Simulation summary

r2SCAN+rVV10 gives rhombohedral BiLa$_5$Sb$_4$ (No. 166) an energy above hull of 0.0 meV/atom, a cohesive energy of 4.96 eV/atom, a states at Fermi level of 0.08 per eV per atom, an unenhanced Sommerfeld coefficient of 1.8 mJ/(mol K²), a density of 6.57 g/cm³ and a formation energy with spin-orbit coupling of -1.480 eV/atom.
r2SCAN predicts that tetragonal Ni$_4$Ca$_2$Ge$_3$Sb (No. 115) has an energy above hull of 82 meV/atom, a cohesive energy of 4.20 eV/atom, a states at Fermi level of 0.50 per eV per atom, an unenhanced Sommerfeld coefficient of 11.7 mJ/(mol K²), a density of 6.39 g/cm³ and a formation energy with spin-orbit coupling of -0.502 eV/atom.
r2SCAN predicts that orthorhombic UCrAgS$_4$ (No. 74) has an energy above hull of 27 meV/atom, a cohesive energy of 4.56 eV/atom, a states at Fermi level of 0.06 per eV per atom, an unenhanced Sommerfeld coefficient of 0.91 mJ/(mol K²), a density of 5.71 g/cm³ and a formation energy with spin-orbit coupling of -1.180 eV/atom.
r2SCAN predicts that Mn2VSe4 (C2/m) has an energy above hull of 33 meV/atom, a cohesive energy of 3.91 eV/atom, a states at Fermi level of 0.40 per eV per atom, an unenhanced Sommerfeld coefficient of 6.58 mJ/(mol K²) and a density of 5.54 g/cm³.
Experiment gives Pd3Pb (Pm-3m) a density of 13.32 g/cm³ (synthetic) and a formation enthalpy of -118.4 kJ/mol (high-temperature direct synthesis calorimetry). r2SCAN gives Pd3Pb (Pm-3m) an energy above hull of 0.0 meV/atom, a cohesive energy of 4.10 eV/atom, a states at Fermi level of 0.17 per eV per atom, an unenhanced Sommerfeld coefficient of 1.64 mJ/(mol K²), a density of 12.96 g/cm³ and a formation energy with spin-orbit coupling of -0.293 eV/atom.
r2SCAN gives hexagonal In$_3$Pt$_2$PdMg$_3$ (No. 189) an energy above hull of 51 meV/atom, a cohesive energy of 3.70 eV/atom, a states at Fermi level of 0.31 per eV per atom, an unenhanced Sommerfeld coefficient of 6.48 mJ/(mol K²), a density of 9.03 g/cm³ and a formation energy with spin-orbit coupling of -0.592 eV/atom.
r2SCAN predicts that cubic Al$_{13}$Cr$_4$Ge$_4$ (No. 216) has an energy above hull of 103 meV/atom, a cohesive energy of 3.68 eV/atom, a states at Fermi level of 0.19 per eV per atom, an unenhanced Sommerfeld coefficient of 9.2 mJ/(mol K²) and a density of 4.27 g/cm³.
r2SCAN gives tetragonal Sn$_4$GaPd$_3$Ba$_2$ (No. 115) an energy above hull of 38 meV/atom, a cohesive energy of 3.92 eV/atom, a states at Fermi level of 0.43 per eV per atom, an unenhanced Sommerfeld coefficient of 10.1 mJ/(mol K²), a density of 7.62 g/cm³ and a formation energy with spin-orbit coupling of -0.689 eV/atom.